cesium tantalate (Pbcm) / PBE0 / volume 21.7 Å³/atom
CoPt8Cu2 (C2/m) / DFT (r2SCAN) / volume 14.4 Å³/atom
AlGe (Cm) / DFT (r2SCAN) / volume 20.8 Å³/atom
RbNdTa2O6 (P-62c) / DFT (r2SCAN) / volume 13.6 Å³/atom
Li2HgBr4 (I-42m), 0.5 GPa / PET-OMAD-S+D3(BJ) (machine-learned potential) / volume 25.4 Å³/atom
sodium hexachloropalladate(IV) (P2_1/c) / DFT (r2SCAN) / volume 23.1 Å³/atom
RuSbTe4 (Pm) / r2SCAN+rVV10 / volume 27.8 Å³/atom
Cs2PtSb2 (Cmcm) / MACE-MPA-0 (machine-learned potential) / volume 41.1 Å³/atom
Sr4Ag4AsPBi2 (P3m1), (1,1) superlattice / DFT-PBEsol / volume 26.3 Å³/atom
SrAg5 (F-43m) / DFT (r2SCAN) / volume 20.9 Å³/atom; vs experimental value: SrAg5 (P6/mmm): volume = 21.47 Å³/atom (diffraction)
Ti3TaNb2Mn3Ru3 (Cmm2) / PET-OMat-S (machine-learned potential) / volume 14.6 Å³/atom
Ag3O (P21/m) / DFT (r2SCAN) / volume 15.1 Å³/atom; vs experimental value: Ag3O (P-31m): volume = 15.16 Å³/atom (diffraction)
BaCuScS3 (Cmcm) / hybrid DFT (HSE06) / volume 21.4 Å³/atom
Sm2LuSi6N11 (P4bm) / DFT (r2SCAN) / volume 11.9 Å³/atom
ZrV2O5 (Cmcm) / r2SCAN+U / volume 12.4 Å³/atom
NiGeO2 (P2_1) / r2SCAN+U / volume 15.5 Å³/atom